| Compound | Space group | System | lab value | Method | Atomic volume [Å3/atom] |
|---|---|---|---|---|---|
| NaCr3Te3 | P63/m | - | - | r2SCAN | 25.1 |
| cesium hydroxide | Cmc21 | - | - | revTPSS | 18.7 |
| Ca2Si | P63/mmc | - | - | HSE06+D3 | 29.9 |
| MnPd4Ni | P-1 | - | - | PBEsol | 13.7 |
| FeNi2 | I41/amd | - | - | r2SCAN | 10.9 |
| Fr2TeCl6 | Fm-3m | +1.6% (110) biaxial strain | - | r2SCAN | 34.6 |
| NdIrSb | I41md | - | - | PET-OMat-S (machine-learned potential) | 24.7 |
| Zn2SeTe | I-42d | - | - | BEEF-vdW | 27.0 |
| Li2In2GeSe6 | Cc | - | volume = 25.68 Å³/atom (296 K, diffraction) | r2SCAN+rVV10 | 25.8 |
| NdAuS2 | R-3m | - | - | r2SCAN+rVV10 | 29.0 |
| Ba2Sr3Pt | Immm | - | - | r2SCAN | 50.8 |
| ordered In0.5Ga0.25Al0.25S | I-4 | - | - | HSE06 | 25.1 |
| Ac2GaSi | P21/m | - | - | r2SCAN | 29.9 |
| FeSi | Pm-3m | +2% biaxial strain in the (110) plane | - | LDA | 10.3 |
| BaHN | Pnma | - | - | PBEsol | 17.1 |
| ordered K0.5Na0.5LiMgSiS4 | Pca21 | - | - | r2SCAN+rVV10 | 21.4 |
| Co4AgRu5 | P4/mmm | -2% uniaxial strain along [100] | - | PBEsol | 12.3 |
| CdP | Pbca | - | - | r2SCAN+rVV10 | 21.2 |
| carlinite (thallium(I) sulfide) | - | - | volume = 28.71 Å³/atom (diffraction) | AM05 | 30.0 |
| CaCu4Au8 | I4/mmm | - | - | r2SCAN | 16.7 |
| Ba2Pd2SeS3 | Pm | - | - | r2SCAN | 26.6 |
| ZnMn2S4 | Fd-3m | - | - | r2SCAN | 18.5 |
| Ni2AuGa | P4/mmm | +2.4% (001) biaxial strain | - | HSE12s | 13.1 |
| ScIn2Se4 | R-3m | - | - | vdW-DF-cx | 27.1 |